First-principles data

When Hf3Mo2Pd (space group P4/mmm) is calculated with PBEsol+DMFT, the γ_el is 13.980 mJ/(mol K²).
We ran r2SCAN on BaCaGa4O8 (space group Imm2) and found that its isochoric heat capacity C_V at T = 50 K is 55 J/(mol K), its isochoric heat capacity C_V at T = 100 K is 127 J/(mol K), its isochoric heat capacity C_V at T = 200 K is 218 J/(mol K), its isochoric heat capacity C_V at T = 298 K is 269 J/(mol K), its isochoric heat capacity C_V at T = 600 K is 323 J/(mol K) and its isochoric heat capacity C_V at T = 1000 K is 339 J/(mol K).
We ran r²SCAN+rVV10 on B0.291C0.709:H glass (14 at.% H, 2.478 g/cc) (remark: a learned potential made the glass) and found that its phonon contribution to the entropy at room temperature is 0.630 k_B per atom and its zero-point energy (ZPE) is 172 meV per atom.
We ran PBEsol+DMFT on Co2Si (space group Fm-3m) and found that its γ_el is 16.749 mJ/(mol K²).
When ScMg2Pd (space group Cmcm) is calculated with r2SCAN, the energy above the convex hull is 16 meV per atom, the cohesive energy (E_coh) is 3.34 eV per atom, the DOS at the Fermi level is 0.56 per eV per atom, the γ_band is 5.28 mJ/(mol K²) and the density is 4.12 g cm⁻³.
We ran r²SCAN+rVV10 on SiBaOx glass (Si:Ba = 60:40) (remark: a learned potential made the glass) and found that its phonon contribution to the entropy at room temperature is 2.44 k_B per atom and its zero-point energy (ZPE) is 83.7 meV per atom.
When half-Heusler TaRuSb is calculated with r²SCAN+rVV10, harmonic, at constant volume, the lattice specific heat at 298 K in the harmonic approximation (r2SCAN) is 70.2 J/(mol K).
When tetragonal BiOBr (space group P4/nmm) is calculated with r²SCAN+rVV10, the isochoric heat capacity C_V at T = 50 K is 28.2 J/(mol K), the isochoric heat capacity C_V at T = 100 K is 45.9 J/(mol K), the isochoric heat capacity C_V at T = 200 K is 61.5 J/(mol K), the isochoric heat capacity C_V at T = 298 K is 67.8 J/(mol K), the isochoric heat capacity C_V at T = 600 K is 72.9 J/(mol K) and the isochoric heat capacity C_V at T = 1000 K is 74.1 J/(mol K).
We ran r2SCAN on Hf4ZrTi3 (space group Pmm2) and found that its energy above the convex hull is 49 meV per atom, its cohesive energy (E_coh) is 5.62 eV per atom, its DOS at the Fermi level is 0.94 per eV per atom, its γ_band is 17.76 mJ/(mol K²), its density is 9.58 g cm⁻³ and its formation energy E_f calculated with spin–orbit coupling (SOC) is 0.028 eV per atom.
We ran r2SCAN on Lu5Ge3C (space group P63/mcm) and found that its energy above the convex hull is 6 meV per atom, its cohesive energy (E_coh) is 5.38 eV per atom, its DOS at the Fermi level is 0.62 per eV per atom, its γ_band is 13.23 mJ/(mol K²) and its density is 9.95 g cm⁻³.
When PbGa4O7 (space group C2/c) is calculated with r²SCAN, harmonic, at constant volume, the lattice specific heat at 298 K in the harmonic approximation (r2SCAN) is 228 J/(mol K).
When YNi2Ga3 (space group P6/mmm) is calculated with r2SCAN, the energy above the convex hull is 8 meV per atom, the cohesive energy (E_coh) is 4.26 eV per atom, the DOS at the Fermi level is 0.38 per eV per atom, the γ_band is 5.34 mJ/(mol K²) and the density is 7.44 g cm⁻³.
We ran r2SCAN on cubic Laves phase HfNi2 and found that its isochoric heat capacity C_V at T = 50 K is 23.1 J/(mol K), its isochoric heat capacity C_V at T = 100 K is 47.4 J/(mol K), its isochoric heat capacity C_V at T = 200 K is 65.4 J/(mol K), its isochoric heat capacity C_V at T = 298 K is 70.2 J/(mol K), its isochoric heat capacity C_V at T = 600 K is 73.5 J/(mol K) and its isochoric heat capacity C_V at T = 1000 K is 74.4 J/(mol K).
When Y6SnSe3S2 (space group C2/m) is calculated with r2SCAN, the energy above the convex hull is 44 meV per atom, the cohesive energy (E_coh) is 5.36 eV per atom, the DOS at the Fermi level is 0.33 per eV per atom, the γ_band is 9.4 mJ/(mol K²), the density is 5.46 g cm⁻³ and the formation energy E_f calculated with spin–orbit coupling (SOC) is -1.900 eV per atom.
We ran r2SCAN on MnCo2 (space group I4/mmm) and found that its energy above the convex hull is 13 meV per atom, its cohesive energy (E_coh) is 4.37 eV per atom, its DOS at the Fermi level is 0.34 per eV per atom, its γ_band is 2.40 mJ/(mol K²) and its density is 8.13 g cm⁻³.
We ran PET-OMAD-S (machine-learned potential) on monoclinic HfO2 and found that its min. optical phonon freq. at Γ (imag. as negative) is 120.8 cm⁻¹, its mean coefficient of linear thermal expansion at room temperature is 3.817 10⁻⁶/K, its overall Grueneisen parameter (T = 300 K) is 0.721, its C_P(T = 300 K) is 57.21 J/(mol K) and its S(298.15 K) is 56.31 J/(mol K). Experiment gives it a linear thermal expansion coefficient of 6.5 10⁻⁶/K (monoclinic, 273 to 673 K), a heat capacity of 60.3 J/(mol K) (298.15 K, evaluated compilation) and a standard entropy of 59.4 J/(mol K) (monoclinic, 298 K).